With r²SCAN, we obtain for Sc2Zr2CBi2 [I4/mmm] a formation energy from the elements of -0.69 eV atom⁻¹. Calculations on Ni₂HfSn [P6₃/mmc] with r²SCAN yield a shear modulus μ of 76.9 GPa, a Young's modulus of elasticity of 200 GPa, a Poisson's ratio (μ) of 0.30, a ρ of 11 g/cm^3, a bulk modulus B of 165 GPa and a universal anisotropy factor AU of 0.03. In experiments on Ni2HfSn (AlCu2Mn type, Fm-3m), the density is 11.35 g/cm³ (powder, X-ray density). With PET-MAD-S 1.6 (machine-learned potential), we obtain for Ta3C2 [P-3m1] a formation energy from the elements of -0.69 eV atom⁻¹. With PBEsol, we obtain for K2WO4 [C2/m] a lattice constant a of 12.325 Å, a length of lattice vector b of 6.098 Å, a lattice constant c of 7.520 Å and a β of 115.97 degrees. Experiment gives it a = 12.39, b = 6.105, c = 7.56 Å (crystal structure determination, on the paper's own axes). Calculations on Tl₂AgAlF₆ [Fm3̄m] with r²SCAN yield a splitting of the top two valence bands of 0.00 eV. Calculations on ZnMoO₄ [P2/c] with r2SCAN with independent particles and HSE06's gap yield an Abbe number Vd of 19.1, a spread of the absorption onset energy E_onset between polarisations of 0.25 eV, an independent-particle electronic dielectric constant of 5.39, a photovoltaic efficiency limit for an absorber thickness of 500 nm of 0.2 % and an optical absorption coefficient α at 589 nm of 0.00 per μm. With r²SCAN, we obtain for YAu₂In [P6₃/mmc] a wavelength of the reflectance dip of 440 nm and a R_min at the reflectivity dip of 44 %. With PET-MAD-S 1.6 (machine-learned potential), we obtain for NaCdP [F4̄3m] a lowest optical-branch frequency at the BZ center (negative for an imaginary mode) of 158.2 cm^-1. Calculations on MgSbTe₂Cl [C2/m] with LDA (remark: doubtful: it includes the strain energy of another functional's geometry) yield a formation energy from the elements of -0.71 eV atom⁻¹. Calculations on BaAl₂SiS₆ [P1] (T = 300 K) with r²SCAN yield a phonon frequency at which cumulative κ_lat reaches 50% of the total of 40 cm^-1 and a phonon frequency at which cumulative κ_lat reaches 90% of the total of 230 cm^-1. Calculations on ScAlCO [P63mc] (at 300 K) with r²SCAN yield a median mean free path of heat carriers of 56 nm, a v_median of heat-carrying phonons of 5.3 km/s and a thermal-conductivity-weighted median phonon lifetime of 9.7 ps. Calculations on Y on Zr's site next to a vacancy of O in monoclinic ZrO2 [P21/c] with r²SCAN yield an association energy (Y_Zr[−1] + Va_O[+2] → (Y_Zr–Va_O)[+1], > 0 is attractive) of 0.64 eV, an association energy (Y_Zr[−1] + Va_O[+1] → (Y_Zr–Va_O)[0], > 0 is attractive) of 0.43 eV and an association energy (Y_Zr[−1] + Va_O[0] → (Y_Zr–Va_O)[−1], > 0 is attractive) of 0.01 eV. Calculations on YCoNiB₂ [I4̄m2] with WC yield a density of electronic states g(E) within roughly 0.2 eV on either side of the Fermi level of 0.477 states/eV per atom. With r2SCAN with spin–orbit coupling, we obtain for MnCo₂CuN [P4/mmm] an orbital moment per Cu atom (M ∥ a) of 0.008 Bohr magnetons and an orbital moment per N atom (M ∥ a) of 0.002 Bohr magnetons. With PBEsol, we obtain for CuZnGa [P6̄2m] an electrical resistivity at 300 K of 11.8 micro-ohm cm. With PET-OMat-S (machine-learned potential), we obtain for NbVAu₂ [P4/mmm] (+0.75% biaxial strain parallel to (110)) (remark: without LO-TO splitting) a highest phonon wavenumber at q = 0 (without LO–TO splitting) of 183 cm^-1. With r2SCAN+rVV10, we obtain for AuSn₃Te₂ [I4/mmm] a free-carrier plasma energy without interband screening of 5.40 eV, a minimum unscreened plasma energy over polarizations of 5.16 eV, a ħω of the lowest plasmon of 14.98 eV, a −ε′/ε″ (633 nm) of 0.28, a total solar absorptance of an opaque surface of 30 % and a VLT (10 nm film) of 13 %. Calculations on C₁₃H₁₆N₄OS [P1̄] with r2SCAN+rVV10 shifted to the HSE06 gap yield an index of refraction at 29° to the a-axis for a wavelength of 589 nm of 1.69, an index of refraction at 23° to the b-axis for a wavelength of 589 nm of 1.83 and a n(589 nm) at 14° from c of 2.01. Calculations on Ti₃Pd₄Zn₂ [C2/m] with r²SCAN yield a Vzz(Zn) of 0.79 ×10²¹ V/m², a Zn quadrupolar asymmetry parameter ηQ of 0.82, a Zn NQCC (absolute value) of 2.34 MHz and a highest-frequency Zn NQR line of 0.637 MHz. Calculations on PbIn₂Br₂Cl₂ [C2/m] with r2SCAN+rVV10 yield a Vzz(Br) of 12.0 ×10²¹ V/m², a Br quadrupolar asymmetry parameter ηQ of 0.15, a Br NQCC (absolute value) of 89.5 MHz, a highest-frequency Br NQR line of 44.9 MHz, a Vzz(Cl) of -5.17 ×10²¹ V/m² and a Cl quadrupolar asymmetry parameter ηQ of 0.51. Calculations on Sr₆Y₂Al₄O₁₅ [C2] with r2SCAN with HSE06 band edges yield an n-type doping limit (E_CBM − EF) of 0.44 eV. With r²SCAN, we obtain for Sc₃Pt₂Au [P4/mmm] a shear modulus μ of 43.4 GPa, a Young's modulus of elasticity of 118 GPa, a Poisson's ratio (μ) of 0.36, a ρ of 10.9 g/cm^3, a bulk modulus B of 138 GPa and a universal anisotropy factor AU of 0.21. Calculations on Mg₂Zn [P6̄2m] with r²SCAN yield a shear modulus μ of 32.5 GPa, a Young's modulus of elasticity of 80.4 GPa, a Poisson's ratio (μ) of 0.24, a ρ of 3.31 g/cm^3, a bulk modulus B of 50.1 GPa and a universal anisotropy factor AU of 0.23. With r²SCAN, we obtain for ZrTiGe [P6̄2m] a ρab (phonon-limited, 300 K) of 85.60 micro-ohm cm, a phonon resistivity ρph parallel to c at T = 300 K of 19.10 micro-ohm cm, a λ of 0.206 and an electron mean free path (EMFP) at 300 K of 6.503 nm.